DFT results

Within PBEsol, Ag$_3$Al intermetallic [Fm$\bar{3}$m] is found to have a mean atomic volume of 16 A^3/atom.

rock-salt AsSc [Fm$\bar{3}$m] (+2.4% biaxial strain in the (001) plane) was studied in PBEsol, where its electronic density of states near the Fermi level (within about 0.2 eV) equals 0.139 states/eV per atom, its orientationally averaged unscreened plasma frequency equals 2.942 eV, its ħω_p,ab equals 2.877 eV, its c-axis unscreened plasma energy equals 3.068 eV, its ρ × λ (directional average) equals 40.78 10⁻¹⁶ Ω m² and its ρλ figure of merit for basal-plane transport equals 42.38 10⁻¹⁶ Ω m².

Na$_3$Cr$_2$H$_9$ (sodium chromium hydride) [R3] was studied in r2SCAN, where its theoretical density equals 1.92 g/cc and its E$_{coh}$ equals 2.36 eV per atom.

As measured, PdGa (P213) has a volume of 14.68 Å³/atom (295 K, diffraction). PdGa intermetallic [P2$_1$3] was studied in r2SCAN, where its mean atomic volume equals 15 A^3/atom.

In the lab, Rb2Se (Fm-3m) shows a density of 3.22 g/cm³ and a cohesive energy of 2.78 eV per atom (heats of formation). Within PBE, antifluorite Rb$_2$Se [Fm$\bar{3}$m] is found to have a theoretical density of 3.10 g/cc, an energy above the convex hull of competing phases of -175 meV/atom and an E$_{coh}$ of 2.45 eV per atom.

Bi$_2$Ge$_2$Se$_3$Te$_2$ [P$\bar{3}$m1] was studied in r²SCAN+D4, where its mean atomic volume equals 29 A^3/atom.

As measured, unstrained CdS (cubic, F-43m) has a density of 4.82 g/cm³. Within PBEsol, cubic CdS [F$\bar{4}$3m] (+1.5% biaxial strain in the (001) plane) is found to have a theoretical density of 4.803 g/cc, an avg. NN distance r$_{NN}$ of 2.532 Å, a shortest Cd nearest-neighbour distance of 2.532 Å, a largest Cd–ligand distance in the first coordination shell of 2.532 Å and a (001) out-of-plane strain of -2.275 %.

Within r2SCAN, AgFeO$_3$ (silver iron oxide) [Pm$\bar{3}$m] is found to have a largest atom-resolved magnetic moment of 2.76 μ_B, a saturation magnetization of 0.97 T, an absolute value of the spin polarization at E$_F$ of 80 % and a min(E$_{non}$-FM) − E$_{FM}$ of 136 meV per magnetic atom.